DFT results

Q: What does DFT (PBEsol) give for Sc4BiSb3 (Pm-3m)?
A: The C<sub>P</sub>(T = 300 K) is 192.96 J/(mol K) and the S at 298.15 K is 290.48 J/(mol K).

Task: estimate the DFT (PBEsol) result for MgZnSe2 (P3m1).
Answer: C<sub>P</sub>(T = 300 K) 93.48 J/(mol K), S at 298.15 K 141.08 J/(mol K) and polarization-averaged long-wavelength refractive index 2.445

Q: What does DFT (PBEsol) give for rock-salt RbCl (Fm-3m) (at 1 GPa)?
A: The C<sub>P</sub>(T = 300 K) is 50.62 J/(mol K) and the S at 298.15 K is 91.34 J/(mol K).
Experiment gives RbCl (Fm-3m) at ambient pressure a heat capacity of 52.4 J/(mol K) (298.15 K, evaluated compilation) and a standard entropy of 95.9 J/(mol K) (298 K).